{"formula": "Bi₂P₄O₁₃", "sg": "C2/c", "case": "n-type conduction", "xc": "HSE06 with spin–orbit coupling", "thermoelectric power (TEP) at room temperature with doping of 1e+18 per cubic centimetre [μV K⁻¹]": -667, "thermoelectric power (TEP) at room temperature with doping of 1e+19 per cubic centimetre [μV K⁻¹]": -468, "thermoelectric power (TEP) at room temperature with doping of 1e+20 per cubic centimetre [μV K⁻¹]": -269, "thermoelectric power (TEP) at room temperature with doping of 1e+21 per cubic centimetre [μV K⁻¹]": -69}
{"formula": "Ga2PoS4", "sg": "I4/m", "xc": "DFT-r2SCAN", "electron effective mass in the ab plane [m₀]": 0.40, "electron effective mass me* along the c direction [m₀]": 0.56}
{"formula": "Zr₀.₆₂₅Cr₀.₃₇₅O₂", "sg": "P2₁/c", "case": "statistically disordered mixed crystal", "xc": "DFT-r2SCAN", "site-averaged size of the atomic-sphere spin moment on chromium [Bohr magnetons]": 1.71}
{"formula": "ordered Ge₀.₅Si₀.₅S₂", "sg": "I4̄", "case": "bands: hse06, direction: fastest, kelvin: 300, field: 20, length: 50", "xc": "ensemble Monte Carlo (on r2SCAN's valleys corrected by HSE06)", "electron vd,max [10⁷ cm/s]": 0.87, "field E at which electron vd reaches 90% of v_max [kV/cm]": 240, "electron drift velocity reduction from E_peak to 2E_peak [%]": 13, "electron drift velocity at 20 kV/cm [10⁷ cm/s]": 0.13, "average electron energy at 20 kV/cm [eV]": 0.043, "average electron velocity over the first 50 nm at 20 kV/cm [10⁷ cm/s]": 0.13}
{"formula": "Mg11Al2O2(NH)2(CN2)9Cl2", "sg": "P-3m1", "xc": "DFT-HSE06", "calculated band gap Eg [eV]": 0.57}
{"formula": "YSc₄O", "sg": "Cmcm", "xc": "DFT-r2SCAN", "bulk modulus B [GPa]": 67}
{"formula": "Mn₅SiB₂", "sg": "I4/mcm", "xc": "DFT-r2SCAN", "largest atomic magnetic moment [Bohr magnetons]": 2.39, "saturation magnetisation μ_0M_s [T]": 1.39, "magnitude of the spin polarisation of the Fermi-level density of states [%]": 45, "energetic preference for ferromagnetism over the lowest-lying alternative ordering [meV per magnetic atom]": 56, "experimental value": "saturation moment per atom 0.7662 μB (polycrystal, 5 K, SQUID magnetometry)"}
{"formula": "MnPd3In2", "sg": "Cmmm", "xc": "DFT-r2SCAN", "In 5p PDOS per atom integrated over occupied states": 2.2, "In 5p-band center vs. EF (occupied states) [eV]": -3.73}
{"formula": "YScIr₂", "sg": "P4/mmm", "xc": "DFT-r2SCAN", "Y 4d projected DOS at the Fermi level (states/eV per Y atom)": 0.14, "Sc 3d projected DOS at the Fermi level (states/eV per Sc atom)": 0.13, "Ir 5d projected DOS at the Fermi level (states/eV per Ir atom)": 0.31}
{"formula": "YZr₄N₄", "sg": "I4/m", "xc": "DFT-r2SCAN", "ε″ (interband, 0.5 eV)": 61, "ε″ (interband, 0.75 eV)": 51, "ε″ (interband, 1 eV)": 39, "ε″ (interband, 1.25 eV)": 26, "ε″ (interband, 1.5 eV)": 21, "ε″ (interband, 2 eV)": 18}
{"formula": "CuBSeS", "sg": "Cc", "case": "boron vacancy (VB), defect formation energy minimized over growth conditions", "xc": "r2SCAN with HSE06 band edges", "formation energy E_f of the defect with charge 0 for a Fermi level at the top of the valence band [eV]": 2.43, "formation energy E_f of the defect with charge -1 for a Fermi level at the top of the valence band [eV]": 2.73, "formation energy E_f of the defect with charge -2 for a Fermi level at the top of the valence band [eV]": 3.42, "formation energy E_f of the defect with charge -3 for a Fermi level at the top of the valence band [eV]": 4.31}
{"formula": "Lu", "sg": "R3̄m", "xc": "DFT-r2SCAN", "Fermi-level density of states [per eV per atom]": 0.69}
{"formula": "Ti₂W₄CdBi₂", "sg": "I4/mmm", "xc": "DFT-r2SCAN", "density ρ [g/cm^3]": 12.30, "E_coh per atom [eV atom⁻¹]": 5.22, "electronic density of states at the Fermi level N(EF) [per eV per atom]": 0.527}
{"formula": "C40 CrSi2", "sg": "P6222", "xc": "DFT-PBEsol", "min. optical phonon freq. at Γ (imag. as negative) [cm^-1]": 205.4}
{"formula": "Ti2TaAl", "sg": "P4/mmm", "xc": "rSCAN", "density of states within about 0.2 eV of the Fermi energy [states/eV per atom]": 1.007, "mean Fermi speed [10⁵ m/s]": 3.446}
{"formula": "BaCaRh2Ge2", "sg": "P4mm", "xc": "r2SCAN+rVV10", "enthalpy of formation [eV atom⁻¹]": -0.77}